Computed values

formula & symmetry & theory & volume per atom [Å³ per atom] & experimental value \\
\hline
K2CuGa3Se6 & C2/c & HSE06+D3 & 25.1 & volume = 26.18 Å³/atom (293 K, diffraction) \\